crystal	space group	case	method	result	experiment
Gd2Ti2O7(110)	Fd-3m, cubic	-	r2SCAN meta-GGA	surface energy 1.1 J/m²	-
ZnIn2Po4	I-4, tetragonal	-	r²SCAN+rVV10 shifted to the HSE06 gap	theoretical onset above band gap 0.11 eV; onset of direct absorption at 10 per μm 1.90 eV; direct absorption at 589 nm 32 per μm; efficiency of an ideal solar cell 0.5 μm thick by direct absorption 17.8 %	-
Tl2SnO3	Pnma, orthorhombic	-	r2SCAN meta-GGA	formation energy -1.3 eV per atom	-
Ni2In-type BaH2	-	-	r2SCAN meta-GGA	volume 17 Å³ per atom	BaH2 (Pnma): volume = 18.54 Å³/atom (diffraction)
ordered Ga0.5Al0.5Sb	P-4m2, tetragonal	-	HSE06 + spin-orbit coupling	undoped Seebeck coefficient (600 K) -310 μV/K; undoped Seebeck coefficient (900 K) -216 μV/K	-
ordered Sr0.5Ca2.5Zn2(110)	P4/mmm, tetragonal	10.4 Å film	r2SCAN meta-GGA	theoretical band gap 0.0 eV	-
CuP4Se3Cl	P21/c	-	r²SCAN+rVV10	elastic constant (C11) 40.4 GPa; elastic constant (C12) 5.7 GPa; elastic constant (C13) 8.5 GPa; elastic constant (C22) 30.6 GPa; elastic constant (C23) 11.2 GPa; elastic constant (C33) 27.2 GPa	-
K3CoF6	C2/m, monoclinic	-	r²SCAN+U and HSE06	strongest infrared line 484 cm-1; strongest infrared line's intensity 432 km/mol; total infrared intensity 2017 km/mol; highest polar longitudinal frequency 556 cm-1	-